Simulation summary

Compound; Space group; Theory; Volume [Å³ per atom]; measured
tetragonal PdCu4; P42/m, No. 84; r2SCAN; 12.3; volume 12.44 Å³/atom (diffraction)